Computed values

## Al2CO (aluminum monoxycarbide) in Pna2_1
r²SCAN+rVV10 results
magnetic moment: 0.0 Bohr magnetons per atom

## Mn2CoSn intermetallic in F-43m, at 20 GPa
PBEsol+SOC results
remark: doubtful
magnetic moment: 0.7 Bohr magnetons per atom
measured: Mn2CoSn (F-43m) at ambient pressure: saturation moment per atom 0.745 μB (polycrystal, 5 K, SQUID)